Calculated properties

Rb₂BaSnPo₄ [I4̄2m, no. 121]
functional: r2SCAN+rVV10
volume: 41 Å³/atom

TaWMo [Fmm2]
functional: LDA
volume: 16 Å³/atom

Y₃TaO₇ [Cmcm, no. 63]
functional: PBE
volume: 13 Å³/atom
measured: Y3TaO7 (C2221): volume = 13.17 Å³/atom (diffraction)

BeUO₄ [Cmcm, no. 63]
functional: r2SCAN
volume: 12 Å³/atom

CuZnMnO₄ [Imma, no. 74]
functional: r2SCAN
volume: 10 Å³/atom

LaNi₂Zn₃ [P6/mmm, no. 191]
functional: PBE
volume: 17 Å³/atom

Li₂ZnO₂ [P4̄m2, no. 115]
functional: r2SCAN
volume: 9 Å³/atom

Pt₃Si [I4/mcm, no. 140]
functional: r2SCAN
volume: 15 Å³/atom

Ba₂NiPoO₆ [C2/m, no. 12]
functional: r2SCAN+U
volume: 15 Å³/atom

InNbO₄ (indium niobate) [P2₁/c, no. 14]
functional: PBE
volume: 12 Å³/atom
measured: InNbO4 (P2/c): volume = 11.96 Å³/atom (diffraction)

TiVO4 [Cmmm], +0.8% biaxial strain in the (100) plane
functional: MACE-MPA-0 (machine-learned potential)
volume: 11 Å³/atom

rocksalt magnesium oxide
functional: MACE-MPA-0 (machine-learned potential)
volume: 10 Å³/atom
measured: volume = 9.34 Å³/atom (diffraction)

TaMo [Cmmm]
functional: EAM (force field)
volume: 17 Å³/atom

Na₂AuBi [Cmcm, no. 63]
functional: r2SCAN+rVV10
volume: 26 Å³/atom

SnCu₂Sb [P6̄m2, no. 187]
functional: r2SCAN
volume: 19 Å³/atom

HgSnMo₂S₄ [R3̄m, no. 166]
functional: r2SCAN+rVV10
volume: 20 Å³/atom

cubic ceria, (001) biaxial strain, ε = +1.5%
functional: PBEsol
volume: 13 Å³/atom
measured: unstrained CeO2 (Fm-3m): volume = 13.18 Å³/atom (298 K, diffraction)

orthorhombic barium metaplumbate, uniaxial [100] strain of -1%
functional: PBE
volume: 16 Å³/atom
measured: unstrained BaPbO3 (Imma): volume = 15.44 Å³/atom (diffraction)

K₂GeH₆ [Fm3̄m, no. 225]
functional: r2SCAN+rVV10
volume: 13 Å³/atom

KI (potassium iodide) [Fm3̄m, no. 225]
functional: PBE+D3(BJ)
volume: 43 Å³/atom
measured: volume = 44.09 Å³/atom (diffraction)

Sc₂Tl [P6₃/mmc, no. 194]
functional: r2SCAN
volume: 23 Å³/atom

SrZn₂Sb₂ [P3̄m1, no. 164]
functional: PBEsol
volume: 26 Å³/atom
measured: volume = 27.06 Å³/atom (diffraction)

Th₂TiIr₃Al₈ [Cmcm, no. 63]
functional: r2SCAN
volume: 17 Å³/atom

YbNiAl [P-62m]
functional: r2SCAN
volume: 18 Å³/atom